Calculations on TaNb₂C₃ (P6₃/mmc, hexagonal) with anisotropic Eliashberg theory in PBEsol yield a superconducting temperature by anisotropic Eliashberg theory of 9.8 K. With PET-OMAD-S (machine-learned potential), we obtain for TlSe-type thallium indium diselenide a volume of 27.1 Å³ per atom. Experiment gives it a volume of 27.77 Å³/atom (diffraction). Calculations on CdNiO₂ (R3̄m, rhombohedral) (start: HSE06) with G0W0@HSE06 yield a band gap by G0W0 from HSE06 of 2.37 eV, a least direct gap within one spin by G0W0 from HSE06 of 2.41 eV, a splitting of the conduction edge between the spins by G0W0 from HSE06 of 0.00 eV and a splitting of the valence edge between the spins by G0W0 from HSE06 of 0.00 eV. Calculations on Cd₃TeSe₂I₄ (Pm, monoclinic) with HSE yield a volume of 46.7 Å³ per atom.